Computed values

| Crystal | Space group | System | measured | Theory | Theoretical E<sub>g</sub> (direct) [eV] |
|---|---|---|---|---|---|
| normal spinel magnesium aluminum oxide | - | - | - | HSE06@PBE | 7.078 |
| Hg3B2O6 | R-3c | sheet, 2 layers | - | PBE+D3(BJ) | 3.012 |
| cubic BaF2 | Fm-3m | +1.5% uniaxial strain along [110] | unstrained BaF2 (fluorite, Fm-3m): smallest direct gap = 11.0 eV (single crystal, Γ15-Γ1 interband transition, above exciton peak, reflection spectra) | HSE06@PBE | 8.943 |
| ScAlN<sub>2</sub> | R-3m, rhombohedral | - | - | PBE | 2.572 |
| 2H-AgGaO2 | P63/mmc | - | AgGaO2 (β, Pna21): band gap = 2.1 eV | LDA+U | 2.053 |
| SnPb<sub>3</sub>O<sub>4</sub> | I4mm, tetragonal | atomically thin sheet, number of layers: 2 | - | HSE03 | 2.064 |
| 6H-carborundum | P6<sub>3</sub>mc, hexagonal | initial symmetry P63mc | SiC (3C, F-43m): smallest direct gap = 6.0 eV (298 K) | HSEsol | 4.117 |
| CdZn<sub>4</sub>O<sub>5</sub> | I-4m2, tetragonal | - | - | rSCAN | 0.715 |
| AgRhO<sub>2</sub> | R-3m, rhombohedral | with the lattice vectors of NaRhO<sub>2</sub> | - | r2SCAN | 0.974 |
| orthorhombic barium titanium oxide | - | - | BaTiO3 (tetragonal, P4mm): smallest direct gap = 3.13 eV (single crystal, 298 K, from k^2 extrapolation, optical absorption edge) | r2SCAN | 3.031 |
| antifluorite Na2Se | Fm-3m | +3% biaxial strain in the (001) plane, other dimensions held | - | HSE06@PBE | 2.713 |
| TlGaAlP<sub>3</sub> | Imm2, orthorhombic | (010) surface plane, d<sub>slab</sub> = 6.0 Å | - | PBE | 0.891 |
| GaAlN<sub>2</sub> | P4/mmm, tetragonal | -2% uniaxial strain parallel to [001] | - | optB88-vdW | 1.752 |
| YGaN<sub>2</sub> | P-4m2, tetragonal | biaxially strained by -3% in the (001) plane | - | PBE | 1.745 |
| rock-salt CaTe | Fm-3m | +2% biaxial strain in the (001) plane | - | HSE06@PBE | 3.543 |
| boron nitride | Fmm2, orthorhombic | - | BN (hexagonal (layered), P63/mmc): smallest direct gap = 6.42 eV (film, 300 K, photocurrent excitation spectroscopy) | HSE06@PBE | 5.948 |